DFT results

r2SCAN run on Ba6MgIn (I4/mmm) finished: electrons outside the atoms per formula unit = 0.17
r2SCAN run on tetragonal CaRh2Cu4 (I4/mmm, no. 139) finished: mean field temperature = 451 K, Curie Weiss temperature = 451 K, magnon bandwidth = 811 meV
r2SCAN run on LiGeBO4 (I-4) finished: volume = 10.0 Å³/atom; vs lab value: volume = 9.99 Å³/atom (diffraction)
r2SCAN run on tetragonal Ba4Hg3In (I4/mmm, no. 139) finished: electrons per atom (filled shells, In 5p) = 3.2, band centre from the Fermi level (filled shells, In 5p) = -0.83 eV
r2SCAN run on trigonal Sc2C (P-3m1, no. 164), for T = 600 K finished: cubic forces at classical thermal displacements percent of harmonic = 22, four phonon percent of heat carrying phonons scattering = 6, tunnelling percent of conductivity = 1
r2SCAN run on triclinic Ca2AlTiSi2O9F (P-1, no. 2) finished: electrons per atom (filled shells, Al 3p) = 0.6, band centre from the valence band top (filled shells, Al 3p) = -4.77 eV, electrons per atom (filled shells, Ti 3d) = 1.9, band centre from the valence band top (filled shells, Ti 3d) = -2.99 eV, electrons per atom (filled shells, Si 3p) = 0.9, band centre from the valence band top (filled shells, Si 3p) = -3.91 eV
r2SCAN run on cubic Al3Ge (Pm-3m, no. 221) (remark: doubtful) finished: mean Fermi velocity = 10.55 10⁵ m/s
PBEsol run on trigonal Hf2ZrNi9 (P-3m1, no. 164) finished: bulk modulus = 199 GPa
HSE06 run on rutile TiO2, nearest-neighbor Vac_O–Vac_Ti pair (remark: sensitive to the host's soft mode; the host may rearrange around v_O–v_Ti(+2); a lower state of v_O–v_Ti(+2) may be missing) finished: net spin moment (charge +2) = 0 μB
r2SCAN run on B2 CoGa, Mg_Ga, site fraction 1/16 finished: density of states within about 0.4 eV of the Fermi level = 0.519 states/eV per atom
r2SCAN run on tetragonal LaNbAsO (P4/nmm, no. 129) finished: field gradient Vzz (O) = 1.03 ×10²¹ V/m², field gradient's asymmetry (O) = 0.00, quadrupole coupling size (O) = 0.635 MHz, highest NQR line (O) = 0.190 MHz
r2SCAN+SOC run on BiPtSbO6 (P-31c) finished: r2SCAN gap with the coupling = 1.65 eV
r2SCAN+U+rVV10 run on triclinic C4H4Mn3O10P2 (P-1, no. 2) finished: hole mass (at 4° from a) = 5.1 m_e
r2SCAN+U run on orthorhombic K3CrO4 (Fmm2, no. 42) finished: field gradient Vzz (Cr) = -7.66 ×10²¹ V/m², field gradient's asymmetry (Cr) = 0.16, quadrupole coupling size (Cr) = 27.8 MHz, highest NQR line (Cr) = 14.0 MHz
r2SCAN run on tetragonal Sr2Cu2CoO2S2 (I4/mmm, no. 139) (remark: without LO-TO splitting) finished: highest zone-center phonon frequency = 556 cm-1
r2SCAN+rVV10 run on orthorhombic Ba2GeSe (Cmcm, no. 63) finished: mean interband ε2 from 800 to 2500 nm = 4.9